According to SevenNet-l3i5+D3(BJ) (machine-learned potential), Sn4TiS4Se6 [P3m1, #156] (+1.5% isotropic strain within the (0001) plane) (remark: without LO-TO splitting) has a top zone-centre optical mode of 307 cm⁻¹.
At the r²SCAN level, Na6MnS4 [P63mc, #186] (remark: without LO-TO splitting) shows a top zone-centre optical mode of 307 cm⁻¹.
According to PET-MAD-S 1.6 (machine-learned potential), ordered VAuAl1.5Ga0.5 [Fmmm, #69] (remark: without LO-TO splitting) has a top zone-centre optical mode of 347 cm⁻¹.
According to PET-OMAD-S+D3(BJ) (machine-learned potential), Sc2SSe2 [R-3m, #166] (remark: without LO-TO splitting) has a top zone-centre optical mode of 330 cm⁻¹.
According to PET-OMAD-S+D3(BJ) (machine-learned potential), BeZn3TeS3 [Amm2, #38] (remark: without LO-TO splitting) has a top zone-centre optical mode of 557 cm⁻¹.
At the GGA-PBEsol level, InAl2P2Sb [I-4m2] (remark: without LO-TO splitting) shows a top zone-centre optical mode of 395 cm⁻¹.
According to MACE-MPA-0 (machine-learned potential), PdSe2F [C2221, #20] (+2% [100] uniaxial strain) (remark: without LO-TO splitting) has a top zone-centre optical mode of 293 cm⁻¹.
According to r²SCAN, Cs2PdF6 [P-3m1, #164] (remark: without LO-TO splitting) has a top zone-centre optical mode of 574 cm⁻¹.
According to r2SCAN+U, Fe2Mo3O8 [Cmc21, #36] (remark: has imaginary modes; without LO-TO splitting) has a top zone-centre optical mode of 823 cm⁻¹. Experiment gives Fe2Mo3O8 (P63mc) a highest zone-centre phonon of 782 cm⁻¹ (5 K, infrared reflectivity).
At the r²SCAN level, Pt2ZrO6 [P-31m, #162] (remark: without LO-TO splitting) shows a top zone-centre optical mode of 744 cm⁻¹.
According to r²SCAN, Mg3Zr2TiN6 [C2/m, #12] (remark: has imaginary modes; without LO-TO splitting) has a top zone-centre optical mode of 684 cm⁻¹.
According to HISS+SOC, K4TeSe [P4/mmm] (remark: without LO-TO splitting) has a top zone-centre optical mode of 148 cm⁻¹.
According to HSE, Pt2AuZn3 [P4/mmm, #123] (at a pressure of 1.5 GPa) (remark: without LO-TO splitting) has a top zone-centre optical mode of 213 cm⁻¹.
At the MACE-MPA-0 (machine-learned potential) level, Pt2IrAg [Pmmm, #47] (remark: without LO-TO splitting) shows a top zone-centre optical mode of 156 cm⁻¹.
At the EAM (force field) level, Au2Ag5 [C2/m, #12] (remark: without LO-TO splitting) shows a top zone-centre optical mode of 162 cm⁻¹.
At the r²SCAN level, Sn5Ge4Si [Imm2] (at 4 GPa) (remark: without LO-TO splitting) shows a top zone-centre optical mode of 364 cm⁻¹.
According to PET-OMAD-S (machine-learned potential), Mg2PdAu8 [C2/m, #12] (remark: without LO-TO splitting) has a top zone-centre optical mode of 247 cm⁻¹.
According to PET-MAD-S 1.6 (machine-learned potential), ordered Ir3Si0.5Ge0.5 [I-42m, #121] (uniaxial ε_[001] = +2.25%, ε⊥ = 0) (remark: without LO-TO splitting) has a top zone-centre optical mode of 351 cm⁻¹.
At the GGA-PBEsol level, CrTa4NbC6 [P2/m] (remark: without LO-TO splitting) shows a top zone-centre optical mode of 714 cm⁻¹.
According to PET-OMat-S (machine-learned potential), YCrF6 [Fm-3m] (on the lattice of YTiF6) (remark: without LO-TO splitting) has a top zone-centre optical mode of 574 cm⁻¹.
According to r²SCAN, dysprosium oxysulfate (Dy2O2(SO4)) [C2/c, #15] (remark: without LO-TO splitting) has a top zone-centre optical mode of 1178 cm⁻¹.
According to SevenNet-l3i5 (machine-learned potential), ZnHfAs2 [R-3m, #166] (remark: without LO-TO splitting) has a top zone-centre optical mode of 205 cm⁻¹.
At the r2SCAN+rVV10 level, NbF4 [I4/mmm] (remark: without LO-TO splitting) shows a top zone-centre optical mode of 647 cm⁻¹.
According to r²SCAN, CaAg2GeS4 [I222, #23] (+1.5% [100] uniaxial strain) (remark: without LO-TO splitting) has a top zone-centre optical mode of 387 cm⁻¹.